First-principles data

DFT (PBE) run on Lu2Ni6B [Fm-3m] finished: crystallographic density Dx = 10.15 g/cc, decomposition energy (negative if stable) = 33 meV atom⁻¹, cohesive energy = 5.25 eV per atom, DOS at EF = 1.15 per eV per atom
DFT (r2SCAN) run on RbKTeSe₂ [#36] finished: total magnetic moment per atom = 0.00 μB/atom
DFT (r2SCAN) run on TiCrAs [#129] finished: crystallographic density Dx = 6.47 g/cc, decomposition energy (negative if stable) = 59 meV atom⁻¹, cohesive energy = 4.33 eV per atom, DOS at EF = 0.60 per eV per atom
DFT (PBEsol) run on ScMgCu₂ [#225], wavelength: 250, thickness: 10 finished: smallest eigenvalue of the plasma frequency tensor = 5.67 eV, ωp,mid/ωp,max (principal values) = 1, reflectivity at 250 nm = 42 %, −Re(ε)/Im(ε) at a wavelength of 250 nm = 0.03, lightness in CIE L*a*b* colour space = 72, color coordinate a* = 2
DFT (r2SCAN) run on CsAuCl2 [I4/mcm] finished: crystallographic density Dx = 4.81 g/cc, decomposition energy (negative if stable) = 17 meV atom⁻¹, cohesive energy = 3.02 eV per atom
DFT (PBEsol) run on perovskite KZnF₃ [#221] finished: Voigt–Reuss–Hill shear modulus = 36.64 GPa, VRH Young's modulus = 95.43 GPa, second-order elastic constant C11 = 138.0 GPa, second-order elastic constant C12 = 51.69 GPa, second-order elastic constant C44 = 32.83 GPa, Poisson's ratio from the Hill-averaged bulk and shear moduli = 0.302 [experimental value: shear modulus 39.2 GPa (perovskite, 295 K, Hill average of measured single-crystal constants, ultrasonic pulse), C11 134.5 GPa, C12 52.7 GPa, C44 38.1 GPa, Poisson's ratio 0.289 (cubic perovskite, 295 K, Hill average of measured single-crystal elastic constants, ultrasonic pulse)]
a fit to the RPA's screening (on r2SCAN's bands) run on K₄CdZnS₄ [#23] finished: inverse screening radius = 1.21 Å⁻¹
r2SCAN+U+rVV10 run on Ca₂FeO₃Br [#129] finished: crystallographic density Dx = 4.07 g/cc, decomposition energy (negative if stable) = -4 meV atom⁻¹
PBE+D3(BJ) run on ordered GaSe₀.₅S₀.₅ [#186], atomically thin sheet, 3 ML finished: cleavage energy = 0.30 J/m²
hybrid DFT (HSE06) run on LaMg₃As₃ [#160] finished: calculated band gap = 1.09 eV
DFT (r2SCAN) run on MnCoSb [#166] finished: V/N = 16.8 A^3/atom
PET-OMAD-S (machine-learned potential) run on ZnSe finished: V/N = 22.4 A^3/atom [experimental value: volume 22.55 Å³/atom (diffraction)]
DFT (PBE) run on RbCaF3 [Pm-3m] finished: total magnetic moment per atom = 0.00 μB/atom
PET-OMAD-S (machine-learned potential) run on HfAu₂Al [#225] finished: frequency of the lowest Γ-point optical mode (negative values denote imaginary frequencies) = 80.11 1/cm
DFT (PBEsol) run on alpha-GeTe, at p = 1.5 GPa finished: unit-cell edge length a = 4.131 angstrom, unit cell dimension c = 10.30 angstrom, crystallographic density Dx = 6.550 g/cc, average nearest-neighbor distance = 2.825 angstrom, minimum distance from Ge to its nearest neighbors = 2.825 angstrom, longest center-to-vertex distance in the Ge coordination polyhedron = 3.063 angstrom [experimental value: GeTe (R3m) at ambient pressure: density 6.14 g/cm³; GeTe (rhombohedral, R3m) at ambient pressure: a = 4.17, c = 10.66 Å]
DFT (PBE) run on γ-TiAl [#123], (110) surface plane, slab thickness = 4.0 Å finished: average nearest-neighbor distance = 2.743 angstrom, distance between the top and bottom atomic planes of the slab = 1.894 angstrom, shortest nearest-neighbor distance = 2.732 angstrom
DFT (r2SCAN) run on LaHg₂ [#191] finished: total magnetic moment per atom = 0.07 μB/atom
DFT (PBEsol) run on otavite (CdCO₃) [#167] finished: calculated band gap = 2.76 eV
r2SCANh run on TlScMo2O8 [P-3m1] finished: V/N = 18.1 A^3/atom
DFT (r2SCAN) run on IrGa₃ [#136] finished: crystallographic density Dx = 9.49 g/cc, decomposition energy (negative if stable) = 31 meV atom⁻¹, cohesive energy = 4.29 eV per atom
DFT (PBEsol) run on Heusler HfPd₂Ga finished: frequency of the lowest Γ-point optical mode (negative values denote imaginary frequencies) = 87.08 1/cm
DFT (r2SCAN) run on Sr₃Be₄N₄Te [#125] finished: calculated minimum direct energy gap = 1.74 eV
DFT (r2SCAN) run on Zr₆RuTe₂ [#189] finished: V/N = 21.7 A^3/atom
DFT (PBE) run on LiCo₆Ge₂Si₂P₂ [#191] finished: V/N = 11.9 A^3/atom
DFT (PBEsol) run on MgZn₂Te₃ [#119] finished: B0 = 45 GPa
MACE-MPA-0 (machine-learned potential) run on Al₂CGe [#194] finished: V/N = 13.9 A^3/atom
the RPA on formation and cohesion (on PBEsol's orbitals) run on Be₂BPN₄ [#82] finished: E_f (RPA) = -1.11 eV per atom, E_coh (RPA) = 5.42 eV per atom
r2SCAN+rVV10 run on Na₃Ge₂Br₇ [#12] finished: crystallographic density Dx = 3.76 g/cc, cohesive energy = 2.96 eV per atom
DFT (PBEsol) run on YPS4 [I-4] (remark: without LO-TO splitting) finished: highest phonon wavenumber at q = 0 (without LO–TO splitting) = 537 1/cm
DFT (r2SCAN) run on northupite (Na₃Mg(CO₃)₂Cl) finished: E_f = -2.05 eV per atom
r2SCAN+rVV10 run on BiSb [#166] finished: fraction of incident solar radiation absorbed by a flat surface = 28 %, −Re(ε)/Im(ε) at a wavelength of 532 nm = 0.96, reflectivity at 532 nm = 79 %, luminous transmittance in daylight (10 nm film) = 9 %
DFT (PBEsol) run on alpha′-Ag₃In, under biaxial strain of -1.5% in the (001) plane, other dimensions fixed finished: average nearest-neighbor distance = 2.883 angstrom, minimum distance from In to its nearest neighbors = 2.883 angstrom, longest center-to-vertex distance in the In coordination polyhedron = 2.906 angstrom